Q: What does DFT-r2SCAN give for CrRh₆Ga [P4/mmm] (remark: metallic, and in good metals electrons carry most of the heat)?
A: The ratio of bulk to shear moduli (K/G) is 2.02, the longitudinal sound velocity is 5.93 km/s, the sound velocity v_T (shear mode) is 3.24 km/s, the average sound velocity is 3.61 km/s, the θ_D is 450 K and the κ_L,min is 1.2 W/mK.

Q: What does DFT-r2SCAN give for V₃C₂P [P6₃/mmc] (remark: metallic, and in good metals electrons carry most of the heat)?
A: The ratio of bulk to shear moduli (K/G) is 1.61, the longitudinal sound velocity is 9.12 km/s, the sound velocity v_T (shear mode) is 5.32 km/s, the average sound velocity is 5.90 km/s, the θ_D is 807 K and the κ_L,min is 2.3 W/mK.

Q: What does r2SCAN+U give for Ba3FeO5 [Pnma]?
A: The ratio of bulk to shear moduli (K/G) is 2.27, the longitudinal sound velocity is 4.27 km/s, the sound velocity v_T (shear mode) is 2.25 km/s, the average sound velocity is 2.52 km/s, the θ_D is 288 K and the κ_L,min is 0.72 W/mK.

Task: estimate the DFT-r2SCAN result for CdAl4As4Se [R3m].
Answer: ratio of bulk to shear moduli (K/G) 1.91, longitudinal sound velocity 5.36 km/s, sound velocity v_T (shear mode) 2.97 km/s, average sound velocity 3.31 km/s, θ_D 342 K and κ_L,min 0.76 W/mK

Task: estimate the r2SCAN+rVV10 result for Y4SiSbTe2 [P2/m] (remark: metallic, and in good metals electrons carry most of the heat).
Answer: ratio of bulk to shear moduli (K/G) 1.58, longitudinal sound velocity 4.68 km/s, sound velocity v_T (shear mode) 2.75 km/s, average sound velocity 3.05 km/s, θ_D 297 K and κ_L,min 0.61 W/mK

Task: estimate the DFT-r2SCAN result for Ag₉InAl₂ [P4/mmm] (remark: metallic, and in good metals electrons carry most of the heat).
Answer: ratio of bulk to shear moduli (K/G) 4.20, longitudinal sound velocity 3.85 km/s, sound velocity v_T (shear mode) 1.64 km/s, average sound velocity 1.85 km/s, θ_D 213 K and κ_L,min 0.59 W/mK

Task: estimate the DFT-r2SCAN result for VMn₄Co₁₀Si₅ [R3̄m] (remark: metallic, and in good metals electrons carry most of the heat).
Answer: ratio of bulk to shear moduli (K/G) 1.85, longitudinal sound velocity 7.29 km/s, sound velocity v_T (shear mode) 4.09 km/s, average sound velocity 4.55 km/s, θ_D 610 K and κ_L,min 1.7 W/mK

Task: estimate the DFT-r2SCAN result for ScTiNi [Pnma] (remark: metallic, and in good metals electrons carry most of the heat).
Answer: ratio of bulk to shear moduli (K/G) 2.63, longitudinal sound velocity 5.83 km/s, sound velocity v_T (shear mode) 2.93 km/s, average sound velocity 3.28 km/s, θ_D 382 K and κ_L,min 0.99 W/mK

Task: estimate the DFT-r2SCAN result for Cu₁₃Ge₃MoS₁₆ [P4̄3n] (remark: metallic, and in good metals electrons carry most of the heat).
Answer: ratio of bulk to shear moduli (K/G) 2.36, longitudinal sound velocity 5.31 km/s, sound velocity v_T (shear mode) 2.77 km/s, average sound velocity 3.09 km/s, θ_D 353 K and κ_L,min 0.89 W/mK

Task: estimate the r2SCAN+U result for Co₂ZrGe₄O₁₂ [P4/nbm].
Answer: ratio of bulk to shear moduli (K/G) 2.36, longitudinal sound velocity 6.68 km/s, sound velocity v_T (shear mode) 3.48 km/s, average sound velocity 3.89 km/s, θ_D 513 K and κ_L,min 1.5 W/mK

Task: estimate the DFT-r2SCAN result for Ti6Ga2N [P4/mmm] (remark: metallic, and in good metals electrons carry most of the heat).
Answer: ratio of bulk to shear moduli (K/G) 2.29, longitudinal sound velocity 6.41 km/s, sound velocity v_T (shear mode) 3.37 km/s, average sound velocity 3.77 km/s, θ_D 456 K and κ_L,min 1.2 W/mK

Q: What does DFT-r2SCAN give for TiNbSb [I4/mmm] (remark: metallic, and in good metals electrons carry most of the heat)?
A: The ratio of bulk to shear moduli (K/G) is 2.82, the longitudinal sound velocity is 4.71 km/s, the sound velocity v_T (shear mode) is 2.31 km/s, the average sound velocity is 2.59 km/s, the θ_D is 286 K and the κ_L,min is 0.71 W/mK.

Q: What does DFT-r2SCAN give for Rh5Ir2Zn [I4/mmm] (remark: metallic, and in good metals electrons carry most of the heat)?
A: The ratio of bulk to shear moduli (K/G) is 1.95, the longitudinal sound velocity is 5.61 km/s, the sound velocity v_T (shear mode) is 3.09 km/s, the average sound velocity is 3.45 km/s, the θ_D is 427 K and the κ_L,min is 1.1 W/mK.

Task: estimate the DFT-r2SCAN result for TlClO4 [Pnma].
Answer: ratio of bulk to shear moduli (K/G) 3.38, longitudinal sound velocity 2.40 km/s, sound velocity v_T (shear mode) 1.11 km/s, average sound velocity 1.25 km/s, θ_D 145 K and κ_L,min 0.39 W/mK

Q: What does DFT-r2SCAN give for LaAu₂Al₂ [P4/nmm] (remark: metallic, and in good metals electrons carry most of the heat)?
A: The ratio of bulk to shear moduli (K/G) is 2.46, the longitudinal sound velocity is 4.13 km/s, the sound velocity v_T (shear mode) is 2.12 km/s, the average sound velocity is 2.37 km/s, the θ_D is 257 K and the κ_L,min is 0.62 W/mK.

Q: What does r2SCAN+rVV10 give for BaCuSb [P-6m2]?
A: The ratio of bulk to shear moduli (K/G) is 1.56, the longitudinal sound velocity is 3.91 km/s, the sound velocity v_T (shear mode) is 2.30 km/s, the average sound velocity is 2.55 km/s, the θ_D is 248 K and the κ_L,min is 0.50 W/mK.

Task: estimate the DFT-r2SCAN result for Y₂ScGaC [P4/mmm] (remark: metallic, and in good metals electrons carry most of the heat).
Answer: ratio of bulk to shear moduli (K/G) 1.20, longitudinal sound velocity 6.34 km/s, sound velocity v_T (shear mode) 3.99 km/s, average sound velocity 4.39 km/s, θ_D 472 K and κ_L,min 1.0 W/mK

Q: What does DFT-r2SCAN give for Na₃B₃O₄(OH)₄ [Cc]?
A: The ratio of bulk to shear moduli (K/G) is 2.22, the longitudinal sound velocity is 5.80 km/s, the sound velocity v_T (shear mode) is 3.08 km/s, the average sound velocity is 3.44 km/s, the θ_D is 486 K and the κ_L,min is 1.5 W/mK.

Q: What does DFT-r2SCAN give for RbZn(HSeO₃)₂Br [P2/c]?
A: The ratio of bulk to shear moduli (K/G) is 1.91, the longitudinal sound velocity is 3.45 km/s, the sound velocity v_T (shear mode) is 1.91 km/s, the average sound velocity is 2.13 km/s, the θ_D is 250 K and the κ_L,min is 0.63 W/mK.

Q: What does DFT-r2SCAN give for Ti5Mo [P-1] (remark: metallic, and in good metals electrons carry most of the heat)?
A: The ratio of bulk to shear moduli (K/G) is 2.41, the longitudinal sound velocity is 5.98 km/s, the sound velocity v_T (shear mode) is 3.09 km/s, the average sound velocity is 3.46 km/s, the θ_D is 402 K and the κ_L,min is 1.0 W/mK.

Task: estimate the DFT-r2SCAN result for Li₂Ta₃N₅ [C2/m] (remark: metallic, and in good metals electrons carry most of the heat).
Answer: ratio of bulk to shear moduli (K/G) 1.44, longitudinal sound velocity 6.77 km/s, sound velocity v_T (shear mode) 4.06 km/s, average sound velocity 4.50 km/s, θ_D 623 K and κ_L,min 1.8 W/mK

Task: estimate the DFT-r2SCAN result for SrNiCu₂Ga₄ [R3̄m] (remark: metallic, and in good metals electrons carry most of the heat).
Answer: ratio of bulk to shear moduli (K/G) 2.11, longitudinal sound velocity 4.40 km/s, sound velocity v_T (shear mode) 2.37 km/s, average sound velocity 2.65 km/s, θ_D 305 K and κ_L,min 0.76 W/mK

Task: estimate the DFT-r2SCAN result for Mg₂FeRuGe₂ [Ibam] (remark: metallic, and in good metals electrons carry most of the heat).
Answer: ratio of bulk to shear moduli (K/G) 1.93, longitudinal sound velocity 5.28 km/s, sound velocity v_T (shear mode) 2.92 km/s, average sound velocity 3.25 km/s, θ_D 379 K and κ_L,min 0.95 W/mK

Task: estimate the r2SCAN+rVV10 result for γ-AlO(OH) [Cmc2₁].
Answer: ratio of bulk to shear moduli (K/G) 1.54, longitudinal sound velocity 8.37 km/s, sound velocity v_T (shear mode) 4.94 km/s, average sound velocity 5.48 km/s, θ_D 818 K and κ_L,min 2.6 W/mK
When AlO(OH) (Pmn21) is measured, the longitudinal speed of sound is 10.04 km/s (single crystal, 295 K, Brillouin scattering) and the transverse speed of sound is 6.41 km/s (single crystal, 295 K, Brillouin scattering).

Q: What does DFT-r2SCAN give for Sc₃Pt₂Zn [P3̄m1] (remark: metallic, and in good metals electrons carry most of the heat)?
A: The ratio of bulk to shear moduli (K/G) is 2.79, the longitudinal sound velocity is 4.49 km/s, the sound velocity v_T (shear mode) is 2.21 km/s, the average sound velocity is 2.48 km/s, the θ_D is 282 K and the κ_L,min is 0.72 W/mK.

Task: estimate the DFT-r2SCAN result for La₂Cu₄AlGe₃ [P4̄m2] (remark: metallic, and in good metals electrons carry most of the heat).
Answer: ratio of bulk to shear moduli (K/G) 1.74, longitudinal sound velocity 4.99 km/s, sound velocity v_T (shear mode) 2.85 km/s, average sound velocity 3.16 km/s, θ_D 359 K and κ_L,min 0.86 W/mK

Q: What does DFT-r2SCAN give for Ca₂MnPd₃Sb₄ [P4̄m2] (remark: metallic, and in good metals electrons carry most of the heat)?
A: The ratio of bulk to shear moduli (K/G) is 4.73, the longitudinal sound velocity is 3.84 km/s, the sound velocity v_T (shear mode) is 1.56 km/s, the average sound velocity is 1.77 km/s, the θ_D is 186 K and the κ_L,min is 0.48 W/mK.

Q: What does DFT-r2SCAN give for Nb₄AlC₂ [Cmcm] (remark: metallic, and in good metals electrons carry most of the heat)?
A: The ratio of bulk to shear moduli (K/G) is 1.88, the longitudinal sound velocity is 7.17 km/s, the sound velocity v_T (shear mode) is 4.00 km/s, the average sound velocity is 4.45 km/s, the θ_D is 549 K and the κ_L,min is 1.4 W/mK.

Q: What does r2SCAN+rVV10 give for CaLa₄P₅ [Immm] (remark: metallic, and in good metals electrons carry most of the heat)?
A: The ratio of bulk to shear moduli (K/G) is 2.10, the longitudinal sound velocity is 5.04 km/s, the sound velocity v_T (shear mode) is 2.72 km/s, the average sound velocity is 3.04 km/s, the θ_D is 300 K and the κ_L,min is 0.64 W/mK.

Q: What does DFT-r2SCAN give for antiperovskite Co₃ZnN (remark: metallic, and in good metals electrons carry most of the heat)?
A: The ratio of bulk to shear moduli (K/G) is 1.99, the longitudinal sound velocity is 6.64 km/s, the sound velocity v_T (shear mode) is 3.64 km/s, the average sound velocity is 4.06 km/s, the θ_D is 556 K and the κ_L,min is 1.6 W/mK.

Task: estimate the DFT-r2SCAN result for Sr₄MgSi₂N₆ [Fddd].
Answer: ratio of bulk to shear moduli (K/G) 1.99, longitudinal sound velocity 6.06 km/s, sound velocity v_T (shear mode) 3.32 km/s, average sound velocity 3.70 km/s, θ_D 443 K and κ_L,min 1.1 W/mK

Task: estimate the DFT-r2SCAN result for FePtCu [Imm2] (remark: metallic, and in good metals electrons carry most of the heat).
Answer: ratio of bulk to shear moduli (K/G) 2.65, longitudinal sound velocity 4.75 km/s, sound velocity v_T (shear mode) 2.38 km/s, average sound velocity 2.67 km/s, θ_D 337 K and κ_L,min 0.95 W/mK